First-principles data

cubic Laves phase lanthanum dialuminide | PBEsol with the coupling to phonons | Sommerfeld coefficient: 7.60 mJ/(mol K²) [experiment: Sommerfeld coefficient = 11.01 mJ/(mol K²) (from the low-temperature heat capacity, on a polycrystal)]
Ti3P-type Nb3Si in P42/n | PBEsol with the coupling to phonons | Sommerfeld coefficient: 7.40 mJ/(mol K²) [experiment: Nb3Si (A15, Pm-3n): Sommerfeld coefficient = 24 mJ/(mol K²)]
rock-salt niobium carbide in Fm-3m, cubic | PBEsol with the coupling to phonons | Sommerfeld coefficient: 3.02 mJ/(mol K²) [experiment: Sommerfeld coefficient = 3 mJ/(mol K²) (from the normal state's heat capacity, on a pressed powder)]